Computed values

Q: What does r2SCAN+rVV10 give for TlSeS (space group #5)?
A: The volume is 28.4 Å³ per atom.

Q: What does DFT (r2SCAN) give for Y2Fe3Ru (space group #194)?
A: The absorption of a small sphere in water (400 to 700 nm) is 14 μm²/μm³ and the absorption of a small sphere in water (700 to 1350 nm) is 4.4 μm²/μm³.

Task: estimate the r2SCAN+rVV10 with HSE06 band edges result for a tetragonal PbTiO3(100)/orthorhombic Sb2Se3(100) heterostructure.
Answer: valence offset (film less substrate) -0.42 eV and conduction offset (film less substrate) 1.09 eV

Q: What does r2SCAN+rVV10 and r2SCAN give for tin(IV) sulfide (space group #166)?
A: The electron Frohlich coupling is 0.889, the electron polaron binding is 33 meV, the electron polaron mass is 0.48 m_e, the hole Frohlich coupling is 1.48, the hole polaron binding is 56 meV and the hole polaron mass is 1.3 m_e.

Task: estimate the DFT (r2SCAN) result for Y2Cu7Al12 (space group #147).
Answer: absorption of a small sphere in water (400 to 700 nm) 11 μm²/μm³ and absorption of a small sphere in water (700 to 1350 nm) 3.4 μm²/μm³

Task: estimate the DFT (r2SCAN) result for amorphous FeNiB (atomic ratio Fe:Ni:B = 70:5:25) (remark: a learned potential made the glass).
Answer: density 7.32 g/cm³

Q: What does DFT (r2SCAN) give for the dilute limit of Al doping in TiBi2 (space group #70) (remark: it replaces Bi; with a chemical potential of 0.0 eV for the replaced atom)?
A: The heat of solution from its element is 0.20 eV.

Task: estimate the r2SCAN+U result for GaSnMoO6 (space group P42nm).
Answer: highest phonon frequency 810 cm-1, mean phonon frequency 390 cm-1, Debye temperature of the mean phonon frequency 748 K, widest phonon gap 8 cm-1, zero point energy 72.5 meV/atom and isochoric specific heat at 298 K 0.434 J/(g K)

Measurements on Bi2TeSe2 (alloy, R-3m) find a band gap of 0.25 eV (ARPES at 10-80 K).
Task: estimate the HSE06+D3 result for Bi2TeSe2 (space group #166).
Answer: theoretical band gap 0.16 eV

Task: estimate the DFT (r2SCAN) result for Sr3OS2 (space group #15).
Answer: electron mass (at 12° from [10−1]) 0.42 m_e, electron mass (along b) 0.71 m_e and electron mass (at 16° from [101]) 1.0 m_e

Q: What does DFT-PBEsol give for NiRuCu3 (space group #44)?
A: The density of states within about 0.2 eV of the Fermi level is 0.907 states/eV per atom.

Task: estimate the hybrid DFT (HSE06) result for the Sc_Ta defect in amorphous Ta2O5 (site-averaged) (remark: this method missed its lab check; a learned potential made the glass; only 1 of 6 sites gave a value).
Answer: vertical level above valence band (charge -2 to -1) 0.10 eV and vertical level below conduction band (charge -2 to -1) 4.75 eV